Formula, Space group, System, experiment, Functional, Result
LaPd8, I4/mmm, -, -, r²SCAN, unscreened Drude plasma frequency ħω_p 4.13 eV; unscreened plasma energy (minimum over polarisation directions) 4.03 eV; energy of the lowest plasmon mode 9.16 eV; plasmonic quality factor −ε1/ε2 at 633 nm 0.34; solar absorptivity of the opaque material 39 %; luminous transmittance of a 10 nm thick film 28 %
CaF (calcium fluoride), P4/nmm, -, -, r²SCAN+rVV10, cell volume per atom 21.4 Å3/atom
La1 N2 P1, C2/c, -, -, r²SCAN, electric field gradient Vzz at N -3.37 ×10²¹ V/m²; asymmetry parameter η of the N EFG tensor 1; N quadrupolar coupling constant CQ (absolute value) 1.66 MHz; highest pure quadrupole resonance frequency of nitrogen 1.66 MHz
NiPd14Cu, Amm2, -, -, r²SCAN with spin–orbit coupling, orbital magnetic moment of copper with spins along c 0.003 Bohr magnetons; μ_orb of Cu (spins ∥ b) 0.004 Bohr magnetons
A15 V3Pd, Pm-3n, "+1.2% shear, axes [110] and [001]", -, vdW-DF2, N(E) within ~0.2 eV of EF 1.644 states/eV per atom
scheelite-type SrMoO4, -, interstitial H atom, -, DD-RSH-CAM, (+1/0) level relative to the valence band maximum 4.72 eV; (+1/0) level's depth below the conduction band minimum 2.30 eV; (0/-1) level relative to the valence band maximum 6.51 eV; (0/-1) level's depth below the conduction band minimum 0.51 eV
Na2Cu7O2(SeO3)4Cl4, P-1, -, -, r²SCAN+U, energy separation between the spin-up and spin-down valence band maxima 0.25 eV; energy separation between the spin-up and spin-down conduction band minima 0.07 eV
CoPtPd2Si4 (cobalt platinum palladium silicide), Pm, -, -, WC, N(E) within ~0.2 eV of EF 0.276 states/eV per atom
Sc2Fe5AlB2, P4/mbm, -, -, r²SCAN, local magnetic moment on Sc -0.38 Bohr magnetons; local magnetic moment on Al -0.08 Bohr magnetons; local magnetic moment on B -0.17 Bohr magnetons
V-Fe compound V5Fe, Cmmm, -, -, HSE06, N(E) within ~0.2 eV of EF 0.733 states/eV per atom
mullite-type BiMn2O5, -, -, volume = 11.59 Å³/atom (diffraction), HSE06, cell volume per atom 11.6 Å3/atom
Tl2CuCo3F12 (thallium copper cobalt fluoride), P1, -, -, r²SCAN+U shifted to the HSE06 gap, refractive index extrapolated to infinite wavelength 1.78; electronic part of the relative permittivity (εel) 3.17; long-wavelength birefringence 0.223; birefringence at 589 nm 0.832; optical absorption edge at 1 μm⁻¹ (direct transitions only) 1.86 eV
C1 Cd1 F1 K1 O3, P-6m2, -, -, r²SCAN, formation enthalpy -1.93 eV atom⁻¹
Ti3SiC2/InAs(001), -, -, -, r²SCAN, γ_int -0.768 J/m2
NaZnHP2O7, P-1, -, -, r²SCAN, elastic stiffness C44 27.9 GPa; elastic stiffness C55 34.7 GPa; elastic stiffness C66 47.3 GPa; elastic stiffness C14 -3.1 GPa; elastic stiffness C15 0.1 GPa; elastic stiffness C16 8.0 GPa
Y5In2Ga, Pbam, -, -, r²SCAN, interband part of Im ε(ω) at a photon energy of 0.5 eV 49; interband part of Im ε(ω) at a photon energy of 0.75 eV 37; interband part of Im ε(ω) at a photon energy of 1 eV 33; interband part of Im ε(ω) at a photon energy of 1.25 eV 33; interband part of Im ε(ω) at a photon energy of 1.5 eV 27; interband part of Im ε(ω) at a photon energy of 2 eV 15